Computed values

Crystal, Symmetry, Theory, Theoretical band gap [eV], measured
Rb2Li2CeO4, C2/m, HSE06, 4.25, -
zinc-blende MnSe, F-43m, HSE06, 3.26, MnSe (F-43m): band gap 3.4 eV (film)
Nb2Mo3, R-3m, HSEsol, 0.00, -
BaN2, C2/c, HISS+SOC, 0.00, -